LDA predicts that ordered Sr<sub>1.5</sub>Ca<sub>0.5</sub>Li [P4/mmm, tetragonal] (on the lattice of Sr3CaZn2) has a calculated band gap of 0.00 eV.
HSE06 predicts that ScAsTe [Pnma, orthorhombic] has a calculated band gap of 0.51 eV.
WC gives a thin film exposing the (101) face of Ta<sub>2</sub>Al (about 10 Å thick) a calculated band gap of 0.00 eV.
HSE06+D3 gives 4H-SnS<sub>2</sub> (+1.5% shear strain between [1-100] and [11-20]) a calculated band gap of 2.24 eV. When unstrained SnS2 (4-layer polytype, P63mc) is measured, the band gap is 2.22 eV (optical absorption).